Computed values

MoGd2LiO6 (space group P-1, no. 2) by r2SCAN meta-GGA -> ΔH_f -3.0 eV/atom
Na2SO4 (space group Cmcm, no. 63), V_O^× (3-fold site), 28-atom supercell, elemental reference states by MACE-MPA-0 (machine-learned potential) -> energy of formation 3.0 eV
TlY2Te3 (space group P-3m1) by r2SCAN meta-GGA -> volume per atom 33 Å3/atom
WCaSr2O6 (space group I4/m, no. 87) by r2SCAN meta-GGA -> ΔH_f -3.0 eV/atom
half-Heusler ZnNiSb by r2SCAN meta-GGA -> ΔH_f -0.2 eV/atom
LuSeCl (space group Pmmn, no. 59) by r2SCAN+rVV10 -> net magnetic moment μ 0.0 μB/atom
L21 AlRu2Ti by GGA-PBEsol -> electron-phonon coupling constant λ 0.483, electronic mean free path ℓ at 300 K 4.165 nm
CrFeO4 (space group I-4m2, no. 119) by r2SCAN+U -> ΔH_f -1.6 eV/atom
IrY (space group P213, no. 198), spin-unpolarized by r2SCAN meta-GGA -> ΔH_f -0.6 eV/atom; vs experimental value: IrY (Pm-3m): formation enthalpy = -132 kJ/mol (powder, direct synthesis calorimetry at 1473 K)
GaYN2 (space group P3m1, no. 156) by DFT-LDA -> volume per atom 14 Å3/atom
AlB2-type VB2 (space group P6/mmm, no. 191) by GGA-PBE -> mean density of states in a window of roughly ±0.2 eV centred on E_F 0.391 states/eV per atom, avg. Fermi velocity v_F 5.061 10⁵ m/s
AuBaAs (space group Cmcm, no. 63) by HSE06 hybrid DFT -> theoretical bandgap 0.3 eV
RePO4F (space group P-1, no. 2), transition: Néel by r2SCAN+rVV10 fit to orders -> Curie-Weiss temperature from energy mapping -104 K, magnon bandwidth from energy mapping 24 meV, magnon speed from a fit to the energies of magnetic configurations 8.0 km/s
BaIClF (space group I4/mmm, no. 139) by r2SCAN meta-GGA -> theoretical bandgap 1.5 eV
zinc-blende BeSe (space group F-43m) by PW91 -> theoretical bandgap 2.6 eV; vs experimental value: band gap = 4.3 eV (adamantine, 300 K)
defect chalcopyrite CdGa2S4 (space group I-4) by DFT-LDA -> hole eff. mass (directional harmonic avg.) 0.414 m0; vs experimental value: hole mass = 0.59 m_e (single crystal, 10 K, analysis of measured exciton spectra)